orthorhombic GaSc3O in Pmmm was studied in PBEsol, where its density of states within about 0.4 eV of the Fermi energy equals 0.567 states/eV per atom, its polycrystalline shear modulus in the Voigt-Reuss-Hill approximation equals 42.99 GPa, its Hill Young's modulus EH equals 112.7 GPa, its Poisson's ratio (Hill) equals 0.311, its polycrystalline longitudinal sound velocity equals 5.913 km/s and its shear sound speed (polycrystalline) equals 3.097 km/s.
Within r2SCAN, tetragonal La2NHTe in I-4m2 is found to have a Vzz at the La nucleus of -16.7 ×10²¹ V/m², a η of the EFG at La of 0.40, an abs(CQ) for La of 83.0 MHz, a highest-frequency La NQR line of 17.5 MHz, a Vzz at the N nucleus of -0.187 ×10²¹ V/m² and a η of the EFG at N of 0.00.
Within r2SCAN, orthorhombic CuNaSe in Pnma is found to have a theoretical E_gap of 1.67 eV.
hexagonal GaPt2Sc in P63/mmc was studied in r2SCAN, where its avg. Im ε_inter for λ from 800 to 2500 nm equals 33.
orthorhombic IrRhNiTa in Pmmm was studied in r2SCAN, where its d(log moment)/d(log volume) equals 2.06 and its bulk modulus equals 283 GPa.
Within PET-OMAD-S (machine-learned potential), tetragonal InCs2Cl5 in I4mm is found to have a lowest ω_opt(Γ) (< 0 if imaginary) of 25.72 cm-1.
Mobile holes (h⁺) in monoclinic TaSe3 in P21/m was studied in HSE06 + spin-orbit coupling, where its maximum S²σ/τ at 300 K equals 13 ×10¹⁰ W/(m K² s), its maximum S²σ/τ at 600 K equals 14 ×10¹⁰ W/(m K² s) and its maximum S²σ/τ at 900 K equals 11 ×10¹⁰ W/(m K² s).
Within LDA, monoclinic Ni5Ir3Si8 in Cm is found to have a density of states within about 0.4 eV of the Fermi energy of 0.243 states/eV per atom.
Electrons trapped by the film itself in amorphous La0.1818Si0.1818O0.6364 was studied in HSE06 (remark: this method failed its lab check; a learned potential made the glass), where its σ[ε(0/-1)] over sites, level referenced to the VBM equals 0.28 eV, its σ[ε(-1/-2)] over sites, level referenced to the VBM equals 0.33 eV and its σ[ε(0/-2)] over sites, level referenced to the VBM equals 0.22 eV.
Within r2SCAN, hexagonal NiYP in P-6m2 is found to have an atomic volume of 16.8 A^3/atom.
orthorhombic AlTi3(100) surface in Pmmn (thickness t = 9.2 Å) was studied in BLYP, where its work function equals 3.54 eV.
α-Zr2O(PO4)2 in C2/m was studied in r2SCAN, where its P–O nearest-neighbor distance equals 1.51 Å and its Zr–O nearest-neighbor distance equals 2.01 Å.
Cd3HgS2Se2 in R3m (+1% biaxial strain in the (10-10) plane) was studied in r2SCAN (remark: without LO-TO splitting), where its top zone-centre optical mode equals 280 cm-1.
Within PBEsol, orthorhombic SrS3(100) surface in Aea2 (thickness t = 16.9 Å) is found to have a surface ionization potential of 4.40 eV.
Within r²SCAN+U, sarcopside-type Ni3P2O8 is found to have an electron effective mass m* of 7.60 m_e.
monoclinic SnVS2Se2 in Pm was studied in r²SCAN+D3(BJ) (remark: doubtful), where its ΔHf equals -0.66 eV/atom.
monoclinic PaCr2RbO8 in C2/m was studied in r2SCAN, where its ΔHf equals -2.49 eV/atom.
Within r2SCAN, Ca2ScAu4Ga3 in P-4m2 is found to have a real part of the dielectric function at 633 nm of -8.9 and an imaginary permittivity ε″ at 633 nm of 15.
monoclinic RbSbS3 in P21 was studied in r²SCAN+rVV10, where its energy above the convex hull equals 40 meV/atom, its cohesive energy (E_coh) equals 3.23 eV/atom, its calculated density equals 3.44 g/cm3 and its formation energy with SOC equals -0.658 eV/atom.
monoclinic CsSb2 in C2/m was studied in r²SCAN+rVV10, where its Vzz at the Cs nucleus equals -10.7 ×10²¹ V/m², its η of the EFG at Cs equals 0.40, its abs(CQ) for Cs equals 0.887 MHz and its highest-frequency Cs NQR line equals 0.187 MHz.
Within r2SCAN, Y4RhSe2S in P2/m is found to have a B0 of 75 GPa.
tetragonal GaPt6Mg in P4/mmm was studied in r2SCAN, where its single-crystal elastic constant C11 equals 301 GPa, its single-crystal elastic constant C12 equals 183 GPa, its single-crystal elastic constant C13 equals 182 GPa, its single-crystal elastic constant C33 equals 306 GPa, its single-crystal elastic constant C44 equals 107 GPa and its single-crystal elastic constant C66 equals 109 GPa.
RhIrIn4 in P4/mmm was studied in r2SCAN, where its B0 equals 116 GPa.
Within r²SCAN + spin-orbit coupling, n-type carriers in skutterudite RhP3 (remark: The undoped crystal's own electrons and holes change the coefficient by 10 μV/K or more up to 10²¹ per cm³ at 300 K, up to 10²¹ at 600 K and up to 10²¹ at 900 K, and the second set's often at heavier doping and lower temperature too. Those values hang on the overlap, and on giving electrons and holes the same relaxation time. r2SCAN can close a real gap. HSE06 gives these bands no gap) is found to have an absolute Seebeck coefficient S(T = 900 K) at doping level N = 1e+18 cm⁻³ of -13 uV/K, an absolute Seebeck coefficient S(T = 900 K) at doping level N = 1e+19 cm⁻³ of -15 uV/K, an absolute Seebeck coefficient S(T = 900 K) at doping level N = 1e+20 cm⁻³ of -34 uV/K and an absolute Seebeck coefficient S(T = 900 K) at doping level N = 1e+21 cm⁻³ of -101 uV/K.
monoclinic Mn3Co2S8 in C2/m was studied in r2SCAN, where its atomic volume equals 17.7 A^3/atom.
Within Stillinger-Weber (force field), zinc-blende CdSe in F-43m (uniaxially strained by -1.5% along [111]) is found to have an atomic volume of 27.5 A^3/atom. Experimentally, unstrained CdSe (P63mc) has a volume of 28.05 Å³/atom (diffraction).
Ba3Cu2Sn7 in Cmmm was studied in r2SCAN, where its Cu–Sn nearest-neighbor distance equals 2.65 Å and its Ba–Sn nearest-neighbor distance equals 3.43 Å.
Within r²SCAN+rVV10, tetragonal AlAg2TlSe4 in I-4 is found to have an electron effective mass m* of 0.10 m_e.
Within r²SCAN + spin-orbit coupling, orthorhombic LaSr2F8 in Immm is found to have a MAE density of 0.016 MJ/m³, an E_MCA of 0.0076 meV per magnetic atom and a magnetization due to electron spin of 0.08 T.
cubic TaAg3Te4 in P-43m was studied in r²SCAN and r²SCAN+rVV10, where its highest polar LO phonon frequency equals 201 cm-1.
4H-Ag in P63/mmc (-3% uniaxial strain along [0001]) was studied in MACE-MPA-0 (machine-learned potential), where its E_strain equals 5.802 meV/atom and its uniaxial stress (tension positive) equals -3.434 GPa.
Within r2SCAN, SrPt6B4 in P-3m1 is found to have a bandwidth of hyperbolic dispersion of 0.00 eV and an avg. Im ε_inter for λ from 800 to 2500 nm of 14.